Simulation summary

r2SCAN meta-GGA predicts that intermetallic Zr₆Co₂Rh (Immm) has a volume of 19.1 Å³ per atom.
DFT (PBE) predicts that CrNaSi₂O₆ pyroxene has a volume of 10.8 Å³ per atom. Experiment gives it a volume of 10.47 Å³/atom (diffraction).
r²SCAN+rVV10 predicts that the copper niobium selenide CuNb₂Se₄ (P3m1) has a volume of 20.3 Å³ per atom.
r2SCAN meta-GGA predicts that intermetallic Pd₂CdIn₂ (P-3m1) has a volume of 19.9 Å³ per atom.
r²SCAN+rVV10 predicts that the silver platinum selenide Ag₄PtSe₃ (P-1) (spin-restricted) has a volume of 21.0 Å³ per atom.
PET-OMat-S (machine-learned potential) gives the strontium silver platinum germanide SrAg₂PtGe (I4mm) a volume of 22.0 Å³ per atom.
optPBE-vdW predicts that the chromium silver telluride CrAgTe₄ (P2/m) (remark: not the ground state) has a volume of 28.7 Å³ per atom.
DFT (PBEsol) predicts that Hg₃SSe₂ (P3m1) (ε_[0001] = -2%, uniaxial) has a volume of 27.6 Å³ per atom.
DFT-LDA gives zinc-blende GaAs (F-43m) a volume of 22.3 Å³ per atom. Experimentally, it has a volume of 22.59 Å³/atom (diffraction).
r2SCAN meta-GGA gives the lithium lanthanum platinum oxide LiLaPt₂O₄ (P4₂/mmc) a volume of 12.5 Å³ per atom.
r2SCAN meta-GGA predicts that CsNbF3 (Pm-3m) has a volume of 16.8 Å³ per atom.
HSE06 hybrid DFT predicts that MgCdO2 (Pmc21) has a volume of 13.9 Å³ per atom.